Calculated properties

Co₇Ti₃ in C2/m, at 10 GPa by r2SCAN meta-GGA -> volume 11.0 Å³ per atom
N₃TaZn₂ in Cmc2₁, N-on-Zn antisite by HSE06 hybrid DFT (remark: further charges may be stable) -> transition level above valence band (-2/-3) 3.44 eV, transition level below conduction band (-2/-3) 0.05 eV
Ba4RhSbO8 in Cmmm, electrons by r2SCAN + spin-orbit coupling (remark: The undoped crystal's own electrons and holes change the coefficient by 10 μV/K or more up to 10¹⁹ per cm³ at 600 K and up to 10¹⁹ at 900 K, and the second set's often at heavier doping and lower temperature too. Those values hang on the gap, and on giving electrons and holes the same relaxation time. r2SCAN usually makes a gap too narrow. HSE06 gives these bands a gap of 1.84 eV) -> Seebeck coefficient at 900 K (doping 1e+18 per cm³) -297 μV/K, Seebeck coefficient at 900 K (doping 1e+19 per cm³) -305 μV/K, Seebeck coefficient at 900 K (doping 1e+20 per cm³) -255 μV/K, Seebeck coefficient at 900 K (doping 1e+21 per cm³) -77 μV/K
SnSb2Te4 in R-3m by vdW-DF3-opt2 -> volume 32.4 Å³ per atom; vs experiment: volume 31.94 Å³/atom (diffraction)
BeKP in Pnma, temperature: 300 by r2SCAN+rVV10 -> lattice thermal conductivity in its best direction at 300 K by the Boltzmann equation in r2SCAN 9.34 W/(m K), mean lattice thermal conductivity with one isotope of each element at 300 K by the Boltzmann equation in r2SCAN 4.06 W/(m K), share of the heat-carrying phonons' scattering that is by four-phonon collisions at 300 K by the Boltzmann equation in r2SCAN 22.0 %, free path beyond which half of the heat is carried at 300 K by the Boltzmann equation in r2SCAN 7.8 nm, lattice thermal conductivity along a at 300 K by the Boltzmann equation in r2SCAN 1.35 W/(m K), lattice thermal conductivity along b at 300 K by the Boltzmann equation in r2SCAN 9.34 W/(m K)
AlCd₃Pd₄ in I4/mmm by DFT (PBEsol) -> density of states within about 0.2 eV of the Fermi level 0.359 states/eV per atom
Cu₂GeHgS₂Se₂ in Fmm2, (110) surface, 5.6-Å-thick slab by DFT-LDA -> surface ionization energy 5.77 eV
α-PbF2 in Pnma by r2SCAN meta-GGA -> highest polar longitudinal frequency 370 cm-1; vs experiment: PbF2 (β, Fm-3m): zone-centre LO phonon 337 cm⁻¹
Bi2W2O9 in Pbcn, W vacancy by r2SCAN with HSE06 band edges -> unpaired electrons (charge 0) 0.00, unpaired electrons (charge -1) 1, unpaired electrons (charge -2) 2, unpaired electrons (charge -3) 1, unpaired electrons (charge -4) 0.00, unpaired electrons (charge -6) 0.00
monoclinic tungsten trioxide in P2₁/c, uniaxial [100] strain of -2% by r2SCAN meta-GGA -> longest distance from W to its first shell of neighbours 2.192 Å, mean transverse strain 1.077 %
La2Zn2Sn3 in Cmcm by r2SCAN meta-GGA -> states at the Fermi level per eV per atom of its element (La 5d) 0.30, states at the Fermi level per eV per atom of its element (La 4f) 0.071, states at the Fermi level per eV per atom of its element (Zn 3d) 0.005, states at the Fermi level per eV per atom of its element (Sn 5s) 0.020, states at the Fermi level per eV per atom of its element (Sn 5p) 0.18
Na3Pu2HfSe6 in C2/m by r2SCAN+rVV10 -> field gradient Vzz (Hf) -4.02 ×10²¹ V/m², field gradient's asymmetry (Hf) 0.03, quadrupole coupling size (Hf) 328 MHz, highest NQR line (Hf) 70.2 MHz
Al₃Ni₂Pd in P4/mmm, (101) surface, 11.1-Å-thick slab by r2SCAN meta-GGA -> work function 4.44 eV
Cu₂Mg₃Rh in P4/mmm by optB88-vdW -> formation energy -0.28 eV per atom
LaBS3 in P21/m, (100) surface, 5.0 Å film by HSE06+BSE (remark: doubtful) -> binding energy of the lowest direct exciton 1.203 eV
RhSnTi₂ in P4/mmm by r2SCAN meta-GGA -> colour CIELAB (L*) 78, colour CIELAB (a*) 0.00, colour CIELAB (b*) 9, colour CIELAB (C*) 9
Cd₂S₃SeZn₂ in R3m by DFT (PBEsol) -> formation energy -0.68 eV per atom
C₈H₁₈Cl₄N₂O₄Pt in P2₁/c by r2SCAN+rVV10 -> hole mass (at 5° from a) 4.7 m_e, hole mass (along b) 30 m_e, hole mass (at 5° from the normal to the ab plane) 40 m_e
Ga₂Se₅Sn₂ in Pna2₁ by r2SCAN+rVV10 -> mean Bader charge (Ga) 1.06 e, mean Bader charge (Sn) 0.92 e, mean Bader charge (Se) -0.79 e
Bi₃SbTe₆ in P2₁/m by r2SCAN+rVV10 -> formation energy -0.19 eV per atom
As₂AuF₁₂ in P-1 by r2SCAN+rVV10 -> electrons per atom (filled shells, Au 5d) 9.2, band centre from the valence band top (filled shells, Au 5d) -1.77 eV, electrons per atom (filled shells, As 4s) 0.6, band centre from the valence band top (filled shells, As 4s) -9.98 eV, electrons per atom (filled shells, As 4p) 0.9, band centre from the valence band top (filled shells, As 4p) -6.12 eV
Cu (111) on a tungsten carbide-structured MoC (10−10) substrate by r2SCAN+rVV10 -> work of separation 3.70 J/m², work of adhesion (at most twice the metal's surface energy) 3.70 J/m², contact angle 6 degrees, spacing 1.66 Å
C57Si27H16 glass (density 2.452 g/cm³) by r2SCAN+rVV10 (remark: a learned potential made the glass; this method failed its lab check; its conductivities tend to be low) -> Allen-Feldman thermal conductivity (100 K) 0.410 W/(m K), Allen-Feldman thermal conductivity (150 K) 0.636 W/(m K), Allen-Feldman thermal conductivity (200 K) 0.800 W/(m K), Allen-Feldman thermal conductivity (250 K) 0.918 W/(m K), Allen-Feldman thermal conductivity (400 K) 1.11 W/(m K), Allen-Feldman thermal conductivity (500 K) 1.17 W/(m K)
BInPd₈ in P-31m, (2-1-11) surface by r2SCAN meta-GGA -> surface energy 1.52 J/m²